Au5Sn with Cu on 6 of 20 Au sites | DFT (r2SCAN) | volume change on forming from the elements -4.25 % | heat of formation -0.0258 eV/atom | energy above competing phases 0.0660 eV/atom
cubic GaMg<sub>3</sub>Pd<sub>2</sub> [Fd-3m] | DFT (r2SCAN) | energy above hull 0.0 meV/atom | cohesive energy 3.30 eV/atom | states at Fermi level 0.40 per eV per atom | unenhanced Sommerfeld coefficient 5.70 mJ/(mol K²) | density 5.68 g/cm³
rhombohedral AgO<sub>6</sub>Pb<sub>2</sub>Te [R3] | DFT (r2SCAN) | energy above hull 81 meV/atom | cohesive energy 3.74 eV/atom | states at Fermi level 0.11 per eV per atom | unenhanced Sommerfeld coefficient 2.6 mJ/(mol K²) | density 8.38 g/cm³ | formation energy with spin-orbit coupling -0.889 eV/atom
CaMgSb [I4/mmm] | r2SCAN+rVV10 | energy above hull 14 meV/atom | cohesive energy 3.15 eV/atom | states at Fermi level 0.21 per eV per atom | unenhanced Sommerfeld coefficient 1.47 mJ/(mol K²) | density 3.90 g/cm³ | formation energy with spin-orbit coupling -0.873 eV/atom
hexagonal GeN<sub>2</sub>Y<sub>3</sub> [P6<sub>3</sub>/mmc] | DFT (r2SCAN) | energy above hull 106 meV/atom | cohesive energy 5.83 eV/atom | states at Fermi level 0.17 per eV per atom | unenhanced Sommerfeld coefficient 2.34 mJ/(mol K²) | density 5.76 g/cm³
InTiSe2 [R-3m] | DFT (r2SCAN) | energy above hull 47 meV/atom | cohesive energy 4.01 eV/atom | states at Fermi level 0.56 per eV per atom | unenhanced Sommerfeld coefficient 5.28 mJ/(mol K²) | density 5.42 g/cm³
trigonal LiO<sub>6</sub>RhTe [P-31c] | DFT (r2SCAN) | energy above hull 99 meV/atom | cohesive energy 4.01 eV/atom | states at Fermi level 0.14 per eV per atom | unenhanced Sommerfeld coefficient 3.06 mJ/(mol K²) | density 5.35 g/cm³ | formation energy with spin-orbit coupling -1.075 eV/atom
tetragonal AgCl<sub>4</sub>Cu<sub>2</sub> [P-42m], under an applied pressure of 1 GPa | PBEsol+DMFT | electronic heat capacity coefficient γ 31.710 mJ/(mol K²)
La2IrO6 [P212121] | a learned potential, harmonic, on a structure that the potential relaxed and DFT didn't | ratio of the lowest phonon gap's upper edge to its lower (1 if there is no gap) by a learned potential 1.08 | zero-point energy by a learned potential 60.2 meV per atom | vibrational entropy at 298 K by a learned potential 207.0 J/(mol K)
NiVSe4 [P2/m] | r2SCAN+rVV10 | energy above hull 70 meV/atom | cohesive energy 3.97 eV/atom | states at Fermi level 0.38 per eV per atom | unenhanced Sommerfeld coefficient 5.34 mJ/(mol K²) | density 5.80 g/cm³
tetragonal CuNbNiZn [P4mm] | DFT (r2SCAN) | energy above hull 67 meV/atom | cohesive energy 4.23 eV/atom | states at Fermi level 0.63 per eV per atom | unenhanced Sommerfeld coefficient 5.96 mJ/(mol K²) | density 8.81 g/cm³
monoclinic Fe<sub>8</sub>GaO<sub>16</sub>Zn<sub>3</sub> [Pm] | r2SCAN+U | isochoric heat capacity (50 K) 59 J/(mol K) | isochoric heat capacity (100 K) 199 J/(mol K) | isochoric heat capacity (200 K) 426 J/(mol K) | isochoric heat capacity (298 K) 543 J/(mol K) | isochoric heat capacity (600 K) 652 J/(mol K) | isochoric heat capacity (1000 K) 680 J/(mol K)
Cd4AsP7 [P2] | PET-OMAD-S (machine-learned potential) | mean linear thermal expansion coefficient at 300 K 8.325 10⁻⁶/K | mean Grüneisen parameter at 300 K 0.718 | heat capacity at constant pressure at 300 K 269.4 J/(mol K) | entropy at 298.15 K 380.2 J/(mol K)
orthorhombic La<sub>3</sub>Ru [Pnma] | DFT (r2SCAN) | isochoric heat capacity (50 K) 67.6 J/(mol K) | isochoric heat capacity (100 K) 89.6 J/(mol K) | isochoric heat capacity (200 K) 96.8 J/(mol K) | isochoric heat capacity (298 K) 98.4 J/(mol K) | isochoric heat capacity (600 K) 99.6 J/(mol K) | isochoric heat capacity (1000 K) 99.6 J/(mol K)
TiCoIrAl [Pmmm] | PBEsol+DMFT | electronic heat capacity coefficient γ 14.096 mJ/(mol K²)
orthorhombic Mn<sub>2</sub>O<sub>8</sub>PuU [Cmmm] | r2SCAN+U | energy above hull 105 meV/atom | states at Fermi level 0.18 per eV per atom | unenhanced Sommerfeld coefficient 5.0 mJ/(mol K²) | density 7.88 g/cm³ | states at Fermi level with spin-orbit coupling 0.16 per eV per atom
orthorhombic Ge<sub>3</sub>Nb<sub>4</sub> [Pbam] | PET-MAD, harmonic, at constant volume, on a structure that the potential relaxed and DFT didn't | harmonic heat capacity at 298 K by a learned potential 163.1 J/(mol K)
rock-salt sodium bromide (NaBr) [Fm-3m] | r2SCAN+rVV10 | isochoric heat capacity (50 K) 22.4 J/(mol K) | isochoric heat capacity (100 K) 38.8 J/(mol K) | isochoric heat capacity (200 K) 46.6 J/(mol K) | isochoric heat capacity (298 K) 48.4 J/(mol K) | isochoric heat capacity (600 K) 49.6 J/(mol K) | isochoric heat capacity (1000 K) 49.8 J/(mol K); vs expt.: heat capacity = 51.4 J/(mol K) (298.15 K, evaluated compilation)
rhombohedral C<sub>2</sub>Cr<sub>2</sub>Hf [R-3m], constrained to the HfW<sub>2</sub>C<sub>2</sub> lattice | PBEsol+DMFT | electronic heat capacity coefficient γ 39.045 mJ/(mol K²)
PdAgCuS4 [Imma] | PBEsol+DMFT | electronic heat capacity coefficient γ 5.817 mJ/(mol K²)
tetragonal Al<sub>4</sub>Ir<sub>5</sub>Mo [P4/mmm] | PBEsol+DMFT | electronic heat capacity coefficient γ 7.23 mJ/(mol K²)
monoclinic La<sub>5</sub>Nb<sub>2</sub>O<sub>12</sub> [C2/m], +2.25% axial strain along [100] at fixed cross-section | PBEsol+DMFT | electronic heat capacity coefficient γ 6.80 mJ/(mol K²)
orthorhombic AgCaLa<sub>2</sub> [Immm] | DFT (r2SCAN) | energy above hull 73 meV/atom | cohesive energy 3.29 eV/atom | states at Fermi level 1.28 per eV per atom | unenhanced Sommerfeld coefficient 12.04 mJ/(mol K²) | density 5.50 g/cm³
cubic AgTi<sub>3</sub> [Pm-3n] | PBEsol+DMFT | electronic heat capacity coefficient γ 13.272 mJ/(mol K²)
amorphous Sn7Se93 | r2SCAN+rVV10 (remark: a learned potential made the glass) | vibrational entropy at 300 K 5.41 k_B per atom | zero-point energy 23.8 meV/atom
rhombohedral B<sub>2</sub>GaO<sub>6</sub>Sc [R-3] | DFT (r2SCAN) | vibrational entropy (50 K) 3 J/(mol K) | vibrational entropy (100 K) 21 J/(mol K) | vibrational entropy (200 K) 75 J/(mol K) | vibrational entropy (298 K) 128 J/(mol K) | vibrational entropy (600 K) 257 J/(mol K) | vibrational entropy (1000 K) 371 J/(mol K)
tetragonal Cl<sub>7</sub>CuMn<sub>2</sub>Rb [I-4m2] | r2SCAN+U | energy above hull 70 meV/atom | states at Fermi level 0.24 per eV per atom | unenhanced Sommerfeld coefficient 6.2 mJ/(mol K²) | density 3.24 g/cm³
chalcopyrite BCuSe<sub>2</sub> | DFT (r2SCAN) | vibrational entropy (50 K) 10.0 J/(mol K) | vibrational entropy (100 K) 33.6 J/(mol K) | vibrational entropy (200 K) 76.4 J/(mol K) | vibrational entropy (298 K) 108.4 J/(mol K) | vibrational entropy (600 K) 172.0 J/(mol K) | vibrational entropy (1000 K) 221.6 J/(mol K)
Ca2Zn3Sn [Fmmm] | DFT (r2SCAN) | energy above hull 39 meV/atom | cohesive energy 2.41 eV/atom | states at Fermi level 0.36 per eV per atom | unenhanced Sommerfeld coefficient 5.04 mJ/(mol K²) | density 4.85 g/cm³ | formation energy with spin-orbit coupling -0.432 eV/atom
WMo2CrC4 [Pmm2] | PBEsol+DMFT | electronic heat capacity coefficient γ 4.880 mJ/(mol K²)
Y2MoAl3 [R-3m] | DFT (r2SCAN) | energy above hull 40 meV/atom | cohesive energy 4.53 eV/atom | states at Fermi level 0.60 per eV per atom | unenhanced Sommerfeld coefficient 8.52 mJ/(mol K²) | density 4.88 g/cm³
tetragonal Al<sub>2</sub>B<sub>2</sub>Co<sub>5</sub>Zn [P4/mbm] | DFT (r2SCAN) | energy above hull 47 meV/atom | cohesive energy 4.76 eV/atom | states at Fermi level 0.27 per eV per atom | unenhanced Sommerfeld coefficient 6.4 mJ/(mol K²) | density 7.23 g/cm³